triclinic ThZr₁₅O₃₂ [P1] / PBE0 / E_f -3.62 eV per atom
rhombohedral Mo₂CoAs₃ [R3̄m] / r2SCAN+rVV10 / E_f -0.14 eV per atom
orthorhombic CaSi [Pnma] / DFT-r2SCAN / E_f -0.60 eV per atom; vs lab value: CaSi (Cmcm): formation enthalpy = -99.2 kJ/mol (at 298 K, from vapour pressures by Knudsen effusion)
V2Au3P3 [C2/m] / r2SCAN+rVV10 / E_f -0.43 eV per atom
tetragonal ScCrRh₂ [P4/mmm] / DFT-r2SCAN / E_f -0.59 eV per atom
cubic YPd₄Au₃O₁₂ [Im3̄] / DFT-r2SCAN / E_f -0.80 eV per atom
orthorhombic Fe₂Pd₃Pt₃ [Pmmm] / DFT-r2SCAN / E_f -0.23 eV per atom
trigonal Rb₃Na₂PuF₉ [P3̄m1] / r2SCAN+U / E_f -3.27 eV per atom
Ba10LaBi9O30 [P-1] / DFT-r2SCAN / E_f -2.12 eV per atom
tetragonal YZnAl₃ [I4mm] / DFT-r2SCAN / E_f -0.39 eV per atom
GeCl2F [I4/mmm] / MS-PBEl / E_f -1.06 eV per atom
triclinic C₆Al₂Cl₁₀N₂Te₄ [P1̄] / DFT (LDA) (remark: doubtful: it includes the strain energy of another functional's geometry) / E_f -0.49 eV per atom
cubic Sc₄Sb₃Se [Pm3̄m] / SevenNet-l3i5 (machine-learned potential) / E_f -1.11 eV per atom
Nb3GaSi [Cmmm] / DFT-r2SCAN / E_f -0.61 eV per atom
chalcopyrite MgGeAs₂ / DFT-r2SCAN / E_f -0.36 eV per atom
HfFeZn2Ag2 [P-4m2], 2 + 2 superlattice / DFT-HSE06 / E_f 0.10 eV per atom
La3Ga5SnO14 [P321] / DFT-r2SCAN / E_f -2.65 eV per atom
hexagonal TaC₂ [P6/mmm] / DFT-HSE06 / E_f 1.46 eV per atom
orthorhombic ordered TiSi₀.₅Ge₁.₅ [Amm2] / DFT-PBEsol / E_f -0.37 eV per atom
orthorhombic Ca₃Zn [Pnma] / DFT-HSE06 (remark: doubtful: it includes the strain energy of another functional's geometry) / E_f -0.10 eV per atom
tetragonal WPd₆Zn [P4/mmm] / MACE-MPA-0 (machine-learned potential) / E_f -0.24 eV per atom
monoclinic CoP₂O₆ [C2/c] / r2SCAN+U / E_f -2.23 eV per atom
LaFe4Ge6 [I-42m] / DFT-r2SCAN / E_f -0.12 eV per atom
monoclinic Fe₄Pt₃Mn [C2/m] / PET-OMat-S (machine-learned potential) / E_f -0.14 eV per atom
hexagonal Ti₄InC₂S [P6̄m2] / DFT-r2SCAN / E_f -1.11 eV per atom
tetragonal PtAu₂Al₆ [I4/mmm] / DFT-r2SCAN / E_f -0.65 eV per atom
rhombohedral Sc₁₆O₁₅ [R3̄m] / r2SCAN+rVV10 / E_f -3.10 eV per atom
Zn3InGaN4 [C2] / DFT-r2SCAN / E_f -0.12 eV per atom
monoclinic MgCd₂Br₆ [C2/m] / r2SCAN+rVV10 / E_f -1.26 eV per atom
pseudobrookite-type MgTi₂O₅ / r2SCAN+U / E_f -3.27 eV per atom; vs lab value: formation enthalpy = -2509.3 kJ/mol, or -3.251 eV/atom (298 K, solution calorimetry)
trigonal IrPt₂ [P3̄m1] / DFT-r2SCAN / E_f 0.06 eV per atom
Heusler Co₂MnSi [Fm3̄m] / LAK / E_f -0.32 eV per atom; vs lab value: formation enthalpy = -169.6 kJ/mol (powder, 298 K, high-temperature direct synthesis calorimetry)